DFT results

With r2SCAN, we obtain for SrEuZrTiO₆ (F4̄3m, cubic) a formation energy of -3.5 eV per atom.
With RPA@r2SCAN, we obtain for BiTe (P6₃/mmc, hexagonal) a formation energy of 0.0 eV per atom. When BiTe (P-3m1) is measured, the formation enthalpy is -34 kJ/mol (298 K, EMF of concentration cells).
With r2SCAN, we obtain for Dy₄Bi₂S₉ (Pnma, orthorhombic) a formation energy of -1.7 eV per atom.
Calculations on C₁₂H₈AuN₅O₃ (C2, monoclinic) with LDA (remark: doubtful: it includes the strain energy of another functional's geometry) yield a formation energy of 0.0 eV per atom.
With r2SCAN, we obtain for CaMgPt₂ (Pmmm, orthorhombic) a formation energy of -0.9 eV per atom.
Calculations on HoB₁₂ (Fm3̄m, cubic) with r2SCAN yield a formation energy of -0.3 eV per atom.
With r2SCAN+rVV10, we obtain for Cs₂LiTlBi₂ (Ibam, orthorhombic) a formation energy of -0.5 eV per atom.
With r2SCAN, we obtain for AuCrS₄ (P2/m, monoclinic) a formation energy of -0.5 eV per atom.